Computed values

BaCaZnSb2 in Cmc21 was studied in HSE06 + SOC, where its undoped Seebeck coefficient (c, 300 K) equals 437 μV/K, its undoped Seebeck coefficient (c, 600 K) equals 243 μV/K and its undoped Seebeck coefficient (c, 900 K) equals 187 μV/K. As measured, CO3Sr (Pnma) has a shear modulus of 31 GPa (Brillouin scattering). strontianite (CO3Sr) was studied in LDA, where its isotropic shear modulus equals 35.5 GPa, its isotropic Young's modulus equals 91.7 GPa, its isotropic Poisson's ratio equals 0.291, its elastic constant C11 equals 82.2 GPa, its elastic constant C12 equals 40.6 GPa and its elastic constant C13 equals 52.1 GPa. ScVCo in Imma was studied in r2SCAN, where its colour CIELAB (L*) equals 81, its colour CIELAB (a*) equals 1, its colour CIELAB (b*) equals 3 and its colour CIELAB (C*) equals 4. UNiAl intermetallic in P-62m, #189 was studied in r2SCAN, where its resistivity times mean free path along worst axis equals 66.3 ×10⁻¹⁶ Ω m². Cu2S2SeSn in Cmc21, #36 was studied in r2SCAN, where its energy of formation equals -0.4 eV per atom. Within r2SCAN+U, CrGe2NaO6 in C2/c, #15 is found to have a site moments (Cr) of 2.43 μB. Within r2SCAN with HSE06 band edges, a sulfur-for-fluorine substitution (S_F) in AlBaFO4Sr2 in I4/mcm, #140 is found to have a transition level above valence band (0/-1) of 1.02 eV and a transition level below conduction band (0/-1) of 5.09 eV. filled skutterudite BaRu4Sb12 was studied in r2SCAN, from the Fermi surface, where its mean plasma frequency equals 1.55 eV. RbMgAcCl6 in P-31c was studied in r2SCAN+rVV10, where its field gradient Vzz (Rb) equals -0.079 ×10²¹ V/m², its field gradient's asymmetry (Rb) equals 0.00, its quadrupole coupling size (Rb) equals 0.254 MHz, its highest NQR line (Rb) equals 0.127 MHz, its field gradient Vzz (Mg) equals -0.122 ×10²¹ V/m² and its field gradient's asymmetry (Mg) equals 0.00. Within r2SCAN, AgAu3In intermetallic in P21/m, #11 is found to have an absorption of a small sphere in water (400 to 700 nm) of 22 μm²/μm³ and an absorption of a small sphere in water (700 to 1350 nm) of 1.8 μm²/μm³. CaCr2B6 (calcium chromium boride) in Immm, #71 was studied in r2SCAN, where its elastic constant (C11) equals 397 GPa, its elastic constant (C12) equals 64.6 GPa, its elastic constant (C13) equals 61.2 GPa, its elastic constant (C22) equals 315 GPa, its elastic constant (C23) equals 142 GPa and its elastic constant (C33) equals 443 GPa. TlCuHgSe2 (thallium copper mercury selenide) in P2/c, #13 was studied in r2SCAN+rVV10, where its energy of formation equals -0.2 eV per atom. Within r2SCAN + SOC, YMgFe4 intermetallic in F-43m, #216 is found to have an orbital moments (spins along a, Y) of -0.004 μB and an orbital moments (spins along a, Fe) of 0.041 μB. Within HSE06+D3(BJ), PtNiSe4 in P2/m is found to have a lowest optical phonon at the zone centre (negative if imaginary) of 94.31 cm⁻¹. Within r2SCAN, YPd12Sn3 in P4/mmm is found to have a colour CIELAB (L*) of 84, a colour CIELAB (a*) of -3, a colour CIELAB (b*) of 6 and a colour CIELAB (C*) of 7. Within MACE-MPA-0 (machine-learned potential), Lu2S2Te in Immm is found to have a lowest optical phonon at the zone centre (negative if imaginary) of 17.14 cm⁻¹. the AsMgPSn(012) surface in I212121, #24 was studied in r2SCAN+rVV10, where its surface energy equals 0.9 J/m². Within r2SCAN+rVV10, RhPBr2 in P3m1 is found to have an electron mass (in the ab plane) of 0.46 m_e and an electron mass (along c) of 0.70 m_e. MgCoNiSn intermetallic in F-43m, #216 was studied in r2SCAN, where its magnetisation equals 0.29 T and its spin polarisation at Fermi level equals 17 %. Within r2SCAN, BaGdO3 in R-3c is found to have a field gradient Vzz (Ba) of 6.86 ×10²¹ V/m², a field gradient's asymmetry (Ba) of 0.00, a quadrupole coupling size (Ba) of 39.1 MHz, a highest NQR line (Ba) of 19.6 MHz, a field gradient Vzz (Gd) of 4.17 ×10²¹ V/m² and a field gradient's asymmetry (Gd) of 0.00. Within r2SCAN+rVV10, La5YP6 in C2/m is found to have a sunlight absorbed by an opaque piece of 66 %, a daylight through a 10 nm film of 47 %, a width of hyperbolic range of 0.00 eV and a mean interband ε2 from 800 to 2500 nm of 9.3. Within r2SCAN+rVV10, Cs4EuBr6 (cesium europium bromide) in R-3c, #167 is found to have an electron density of states mass of 0.26 m_e, an effective density of conduction states at 300 K of 3.2e+18 per cm³, a distance to the next conduction band of its spin of 0.62 eV, a distance to the conduction bottom of the other spin of 0.06 eV, a hole density of states mass of 41 m_e and an effective density of valence states at 300 K of 6.6e+21 per cm³. Within r2SCAN, Li4Pt3Si (lithium platinum silicide) in R32, #155 is found to have a volume of 14 Å³ per atom. Within HSE06, ScMnRuSi2 (scandium manganese ruthenium silicide) in I-4m2, #119 is found to have a computed band gap of 0.0 eV.